Task: estimate the PET-MAD-S 1.6 (machine-learned potential) result for In2CoNiSn2 (R3m) (-0.8% biaxial strain parallel to (11-20)).
Answer: energy relative to the unstrained structure 1.455 meV per atom and average in-plane stress (tensile positive) -1.481 GPa

Q: What does r²SCAN+rVV10 give for Fr2SnAs2S6 (P-3m1)?
A: The ΔHf is -0.75 eV atom⁻¹.

Q: What does r2SCAN give for NbWGaC (Pm)?
A: The ΔHf is -0.31 eV atom⁻¹.

Q: What does r²SCAN+rVV10 give for La2Te3 (Pnma)?
A: The electron effective mass is 0.48 m_e.

Task: estimate the r²SCAN+U result for the (0 0 1) Ca6MoO8 surface (I4/mmm) (Ca2MoO4-terminated, with O beneath, from the bulk band edges).
Answer: surface ionization energy 3.24 eV

Q: What does r2SCAN give for Ni4BP (C2/c)?
A: The colour parameter L* is 77, the redness (a*) is 1, the color parameter b* is 6 and the C* (CIELAB color) is 6.

Task: estimate the r2SCAN result for Zn2SnON2 (I-4m2).
Answer: net magnetic moment μ 0.00 μB/atom

Task: estimate the r2SCAN result for Ba5Mg (Cmmm).
Answer: ΔHf 0.02 eV atom⁻¹

Q: What does r2SCAN give for Ti2Cr4Ge3C3 (C2/c)?
A: The density of states at the Fermi level is 0.57 per eV per atom.

Q: What does r2SCAN give for Sr5Ca2 (C2/m)?
A: The magnetic polarization J is 0.036 T and the degree of spin polarisation at the Fermi energy is -18 %.

Task: estimate the r2SCAN result for Mg6Al7 (R-3m).
Answer: mean atomic volume 19.1 Å^3/atom

Task: estimate the r2SCAN result for Y3MgC (Pm-3m) (remark: metallic, and in good metals electrons carry most of the heat).
Answer: K/μ 1.39, longitudinal speed of sound 5.83 km s⁻¹, transverse sound velocity 3.53 km s⁻¹, average sound velocity 3.90 km s⁻¹, Debye characteristic temperature 398 K and minimal lattice thermal conductivity (k_min) 0.84 W m-1 K-1

Q: What does PBEsol give for Hf5Mn4Cu (P4/mmm) (uniaxially strained by +1.2% along [110])?
A: The near-EF spin polarization is -35.51 % and the uniaxial stress (tension positive) is 1.647 GPa.

Q: What does r2SCAN give for Rh4IrGa5 (P4/mmm)?
A: The elastic tensor component C11 is 307 GPa, the elastic tensor component C12 is 173 GPa, the elastic tensor component C13 is 171 GPa, the elastic tensor component C33 is 311 GPa, the elastic tensor component C44 is 80.1 GPa and the elastic tensor component C66 is 80.6 GPa.

Q: What does r²SCAN + SOC give for negative charge carriers (e⁻) in tritin octafluoride (P2_1/c)?
A: The thermoelectric power (TEP) at 300 K with doping of 1e+18 per cubic centimetre is -538 uV/K, the thermoelectric power (TEP) at 300 K with doping of 1e+19 per cubic centimetre is -342 uV/K, the thermoelectric power (TEP) at 300 K with doping of 1e+20 per cubic centimetre is -172 uV/K and the thermoelectric power (TEP) at 300 K with doping of 1e+21 per cubic centimetre is -66 uV/K.

Task: estimate the r2SCAN result for YbCdP2O7 (P-1).
Answer: ρ × λ (worst axis) 152 ×10⁻¹⁶ Ω m² and degree of spin polarization of the current 36 %

Task: estimate the r2SCAN result for MgTi2CoIr2Al2 (P-4m2).
Answer: absolute value of the spin moment μS at the Co site (SOC included) 1.56 μB

Q: What does PBEsol give for Ge3Si4C5 (P3m1)?
A: The DOS within ~0.4 eV of EF is 0.190 states/eV per atom.

Task: estimate the r2SCAN result for CuPtPSe2 (Cmc2_1).
Answer: elastic shear modulus 44.4 GPa, Young's modulus (Y) 118 GPa, Poisson coefficient 0.33, crystal density 8.03 g/cc, bulk modulus −V(∂P/∂V) 114 GPa and universal anisotropy index (5G_V/GR + KV/KR − 6) 0.87

Task: estimate the r²SCAN+rVV10 with HSE06 band edges result for the Fm-3m BaF2(111)/Fm-3m Mg2Si(111) heterojunction.
Answer: VBO (film − the substrate) -7.10 eV and CBO (film − the substrate) 1.20 eV

Q: What does PET-OMAD-S (machine-learned potential) give for MoRu2IrAl2 (I4mm)?
A: The mean atomic volume is 13.6 Å^3/atom.

Q: What does r²SCAN with HSE06 band edges give for O_{i} in silver orthosilicate (P4_2/n)?
A: The number of unpaired electrons in the -1 charge state is 1.

Q: What does r²SCAN+rVV10 give for RbAgThTe3 (Cmcm)?
A: The energy offset between the first and second valence bands is 0.16 eV.

Q: What does r²SCAN + SOC give for holes in MgBe2S3 (Cc)?
A: The maximum power factor divided by relaxation time at 300 K with a Seebeck coefficient magnitude of at least 100 μV/K is 16 ×10¹⁰ W/(m K² s).

Q: What does r2SCAN give for NaBeAs (P63/mmc) (at 600 K)?
A: The single-grain lattice thermal conductivity κl (a axis, 100 nm grain) is 4.5 W m-1 K-1, the lattice contribution to the thermal conductivity along b within one grain of size 100 nm is 4.5 W m-1 K-1 and the c-axis κph within one 100 nm crystallite is 1.0 W m-1 K-1.

Q: What does r2SCAN give for Sr3Au4In (Immm)?
A: The ρ × λ (worst axis) is 43.2 ×10⁻¹⁶ Ω m².

Task: estimate the r²SCAN+rVV10 result for Y6Ge2BiTe3 (C2/m).
Answer: principal component of the electric field gradient at the germanium site 1.10 ×10²¹ V/m², Ge-site field-gradient asymmetry parameter 0.59, modulus of the germanium nuclear quadrupole coupling e²Qq/h 5.20 MHz, highest ν_NQR(Ge) 0.842 MHz, principal component of the electric field gradient at the bismuth site 4.51 ×10²¹ V/m² and Bi-site field-gradient asymmetry parameter 0.66

Q: What does r2SCAN give for PbSi4C5 (R3m) (remark: doubtful: the gap is so narrow that the bands may be inverted)?
A: The electron effective mass is 0.32 m_e.

Q: What does PBEsol give for lithium oxide (P4_2/mnm)?
A: The mean atomic volume is 9.4 Å^3/atom.
Experiment gives Li2O (Fm-3m) a volume of 8.19 Å³/atom (diffraction).

Q: What does optB86b-vdW give for LaIrSn2 (Cmcm) (remark: doubtful: it includes the strain energy of another functional's geometry)?
A: The ΔHf is -0.70 eV atom⁻¹.

Q: What does HSE06 give for CeHfO4 (Fd-3m)?
A: The theoretical VBM–CBM gap is 3.23 eV.

Task: estimate the r²SCAN with HSE06 band edges result for Ni_{Sb} in CoSbS3 (Pnma).
Answer: number of unpaired electrons in the 0 charge state 1, number of unpaired electrons in the -1 charge state 2 and number of unpaired electrons in the -2 charge state 1